Calculated properties

YZnSi (P63/mmc) by DFT (r2SCAN) => ΔE$_{f}$ -0.72 eV/atom
NbRhP (Pnma) by r2SCAN+rVV10 => ΔE$_{f}$ -0.99 eV/atom
La1 Sb1 Te1 Y1 (#160) by r2SCAN+rVV10 => ΔE$_{f}$ -1.62 eV/atom
B3 K1 O9 Sr4 (#40) by DFT (r2SCAN) => ΔE$_{f}$ -2.99 eV/atom
Hg2 O6 Pb1 Te1 (#148) by DFT (r2SCAN) => ΔE$_{f}$ -0.85 eV/atom
F1 Rb1 S1 Tl2 (#11) by r2SCAN+rVV10 => ΔE$_{f}$ -1.33 eV/atom
Se1 Te1 W1 (#11) by r2SCAN+rVV10 => ΔE$_{f}$ -0.35 eV/atom
Au1 Br6 K2 Sb1 (#1) by r2SCAN+rVV10 => ΔE$_{f}$ -1.05 eV/atom
Li1 Na1 Ni2 O4 (#2) by hybrid DFT (HSE06) => ΔE$_{f}$ -1.41 eV/atom
Al1 Sb8 Te7 U8 (#107) by r2SCAN+rVV10 => ΔE$_{f}$ -0.77 eV/atom
Ba1 Br6 Mg1 Pb1 (#163) by r2SCAN+rVV10 => ΔE$_{f}$ -1.70 eV/atom
Br8 Cd2 Pd1 (#12) by r2SCAN+rVV10 => ΔE$_{f}$ -0.63 eV/atom
Cl3 Cs1 Tl1 (#221) by DFT (r2SCAN) => ΔE$_{f}$ -1.52 eV/atom
In10 S14 Sn1 (#6) by DFT (r2SCAN) => ΔE$_{f}$ -0.71 eV/atom
Nb2 O7 Se1 (#4), spin-restricted by r2SCAN+rVV10 => ΔE$_{f}$ -2.25 eV/atom
Hg1 Mg2 Mn1 Te4 (#156) by DFT (r2SCAN) (remark: not the ground state) => ΔE$_{f}$ -0.72 eV/atom
Pd1 Pt1 Ru1 Ta1 (#47) by SCAN (remark: doubtful: it includes the strain energy of another functional's geometry) => ΔE$_{f}$ -0.57 eV/atom
Cr1 O3 Rb2 (#15) by DFT (r2SCAN) => ΔE$_{f}$ -2.03 eV/atom
C2 V2 Zr1 (#166) by BEEF-vdW => ΔE$_{f}$ -0.54 eV/atom
Sr8Ag2Au (C2/m) by DFT (r2SCAN) => ΔE$_{f}$ -0.23 eV/atom
Cr1 O6 Ti1 W1 (#102) by r2SCAN+U => ΔE$_{f}$ -2.60 eV/atom
Hf1 Rb2 Se3 (#63) by r2SCAN+rVV10 => ΔE$_{f}$ -1.57 eV/atom
C14 NbMn$_{2}$ by MACE-MPA-0 (a learned potential that was trained on PBE), at its own relaxed structure and not DFT's => ΔE$_{f}$ -0.16 eV/atom; vs experiment: formation enthalpy = -45.04 kJ/mol (C14 Laves, MgZn2-type, 298 K, drop isoperibolic calorimetry in Ni bath)
Ba2 Mg6 Zn3 (#189) by DFT (r2SCAN) => ΔE$_{f}$ -0.06 eV/atom
Mg1 O16 Ti3 V5 (#1) by r2SCAN+U => ΔE$_{f}$ -2.74 eV/atom
zincite (ZnO) by DFT (r2SCAN) => ΔE$_{f}$ -1.64 eV/atom; vs experiment: formation enthalpy = -348.28 kJ/mol (zincite, 298 K)
O4 Pt1 Si1 (#109) by hybrid DFT (HSE06) => ΔE$_{f}$ -1.58 eV/atom
Rb2SrCl6 (C2/m) by r2SCAN+rVV10 => ΔE$_{f}$ -2.01 eV/atom
In2 Ni2 Sc1 (#164) by r2SCAN+rVV10 => ΔE$_{f}$ -0.41 eV/atom
Ag1 Cl3 F1 Rb2 (#71) by r2SCAN+rVV10 => ΔE$_{f}$ -1.77 eV/atom
InSAt (P21/c) by r2SCAN+rVV10 => ΔE$_{f}$ -0.59 eV/atom
Mo1 O6 Sb1 Sc1 (#2) by r2SCAN+rVV10 => ΔE$_{f}$ -2.41 eV/atom